formula & symmetry & case & experimental value & method & remark & result \\
\hline
chalcostibite copper antimony disulfide & - & -2.4% biaxial strain in the (001) plane & unstrained CuSbS2 (Pnma): volume = 20.70 Å³/atom (diffraction) & r²SCAN & - & volume per atom 20 Å3/atom \\
BaPt$_{2}$Ge & #194 & - & - & r²SCAN & - & density of states within about 0.2 eV of the Fermi energy 0.448 states/eV per atom \\
K$_{2}$CdP$_{2}$O$_{7}$ & #15 & hole transport & - & HSE06 + SOC & - & 600 K Seebeck coefficient when doped to 1e+18 carriers per cubic centimeter 744 μV/K; 600 K Seebeck coefficient when doped to 1e+19 carriers per cubic centimeter 546 μV/K; 600 K Seebeck coefficient when doped to 1e+20 carriers per cubic centimeter 351 μV/K; 600 K Seebeck coefficient when doped to 1e+21 carriers per cubic centimeter 173 μV/K \\
Na$_{5}$Dy$_{4}$Si$_{4}$O$_{16}$F & #82 & - & - & r²SCAN & - & Bader partial charge averaged over Na sites 0.89 e; Bader partial charge averaged over Dy sites 2.25 e; Bader partial charge averaged over Si sites 3.30 e; Bader partial charge averaged over O sites -1.61 e; Bader partial charge averaged over F sites -0.85 e \\
bismuth oxysulfide & #58 & - & - & r2SCAN + SOC & The undoped crystal's own electrons and holes change the coefficient by 10 μV/K or more up to 10¹⁸ per cm³ at 900 K, and the second set's often at heavier doping and lower temperature too. Those values hang on the gap, and on giving electrons and holes the same relaxation time. r2SCAN usually makes a gap too narrow. HSE06 gives these bands a gap of 1.25 eV & Seebeck coefficient S (undoped, DOS scattering, 600 K) -754 μV/K; Seebeck coefficient S (undoped, DOS scattering, 900 K) -490 μV/K \\
P63/mmc Mg(0001) on R-3m NaScO2(0001) & - & - & - & r2SCAN+rVV10 with HSE06 band edges & this method failed a lab check: a barrier's change between two metals on one substrate & Schottky barrier height for electrons 4.99 eV; Schottky barrier height for holes 0.796 eV \\
I2BrCl & Cmc21 & - & - & r²SCAN & - & r2SCAN band gap without spin-orbit coupling 1.92 eV \\
AgCuO$_{2}$ & #12 & - & - & r²SCAN & - & Bader partial charge averaged over Ag sites 0.70 e; Bader partial charge averaged over Cu sites 1.25 e; Bader partial charge averaged over O sites -0.97 e \\
Ta$_{4}$VMn$_{5}$ & #123 & +1% biaxial strain in the (001) plane & - & PET-OMat-S (machine-learned potential) & - & volume per atom 14 Å3/atom \\
Ba$_{2}$Pt$_{5}$Au$_{5}$ & #47 & - & - & r²SCAN & metallic, and in good metals electrons carry most of the heat & ratio of bulk to shear moduli (K/G) 2.56; longitudinal speed of sound 3.63 km/s; transverse acoustic velocity 1.84 km/s; v$_{m}$ 2.06 km/s; Debye temperature 224 K; κ$_{L}$,min 0.54 W/(m·K) \\
CuBS$_{2}$ & #4 & at 300 K & - & r²SCAN & - & median mean free path of heat carriers 27 nm; median group velocity of heat-carrying phonons 2.9 km/s; median lifetime of heat-carrying phonons 7.8 ps \\
Fm$\bar{3}$m NaCl(100)/Pm$\bar{3}$m KZnF$_{3}$(100) & - & - & - & r2SCAN+rVV10 with HSE06 band edges & - & valence band step from KZnF$_{3}$ to NaCl 0.613 eV; conduction band step from KZnF$_{3}$ to NaCl 0.921 eV \\
CdHg4Se2Te3 & I-4m2 & - & - & PET-MAD-S 1.6 (machine-learned potential) & - & lowest zone-centre optic mode frequency (negative when imaginary) 16.76 cm⁻¹ \\
K$_{4}$SnSe$_{4}$ & #62 & - & K4SnSe4 (orthorhombic): density = 3.13 g/cm³ (single crystal, calculated from X-ray cell) & r2SCAN+rVV10 & - & G 9.1 GPa; E 23.1 GPa; transverse contraction ratio 0.28; ρ$_{calc}$ 3.21 g/cm^3; inverse volume compressibility 16.0 GPa; universal elastic anisotropy index 0.82 \\
CsAuAs & Cmce & - & - & r2SCAN+rVV10 & - & E$_{form}$ -0.6 eV per atom \\
YInSeS & P-6m2 & holes & - & HSE06 + SOC & - & 900 K Seebeck coefficient when doped to 1e+18 carriers per cubic centimeter 482 μV/K; 900 K Seebeck coefficient when doped to 1e+19 carriers per cubic centimeter 288 μV/K; 900 K Seebeck coefficient when doped to 1e+20 carriers per cubic centimeter 115 μV/K \\
barium ruthenate & #186 & +3% biaxial strain in the (10-10) plane & - & r²SCAN & - & density of states within about 0.2 eV of the Fermi energy 0.648 states/eV per atom; E$_{strained}$ − E$_{unstrained}$ 13.69 meV per atom; average in-plane stress (σ$_{xx}$ + σ$_{yy}$)/2 (tensile > 0) 5.191 GPa \\
Y$_{2}$Cu$_{2}$Al$_{3}$ & #12 & - & - & r²SCAN & - & orbital-resolved DOS at E$_{F}$ for Y 4d (eV⁻¹ per Y atom) 0.71; orbital-resolved DOS at E$_{F}$ for Cu 3d (eV⁻¹ per Cu atom) 0.083; orbital-resolved DOS at E$_{F}$ for Al 3p (eV⁻¹ per Al atom) 0.30 \\
Mg$_{2}$Cd$_{3}$S$_{3}$Se$_{2}$ & #160 & - & - & BLYP & - & lowest zone-centre optic mode frequency (negative when imaginary) 27.56 cm⁻¹ \\
Ca$_{5}$Au$_{3}$ & #140 & (1 0 1) surface plane, top layer Ca, then Au & - & r²SCAN & - & vacuum work function 2.8 eV \\
half-Heusler TaRuSb & - & hole transport & - & HSE06 + SOC & - & highest power factor normalised by the relaxation time at room temperature 23 ×10¹⁰ W/(m K² s); highest power factor normalised by the relaxation time at 600 K 71 ×10¹⁰ W/(m K² s); highest power factor normalised by the relaxation time at 900 K 120 ×10¹⁰ W/(m K² s) \\
CsSnF$_{2}$Br & #8 & (0 1 0) surface plane, 7.1 Å film & - & HSE12s & - & theoretical bandgap 4.1 eV \\
MnNpSe$_{4}$ & #10 & - & - & r2SCAN+rVV10 & - & Mn-projected spin moment magnitude from a calculation with spin-orbit coupling 3.50 Bohr magnetons; Np-projected spin moment magnitude from a calculation with spin-orbit coupling 2.83 Bohr magnetons; Se-projected spin moment magnitude from a calculation with spin-orbit coupling 0.16 Bohr magnetons; net spin magnetisation including spin-orbit coupling 5.89 μB per formula unit \\
chalcopyrite copper indium telluride & - & (1 0 1) surface plane, top layer Te, then In, from the bulk band edges & - & HSE & - & surface ionization potential 5.2 eV \\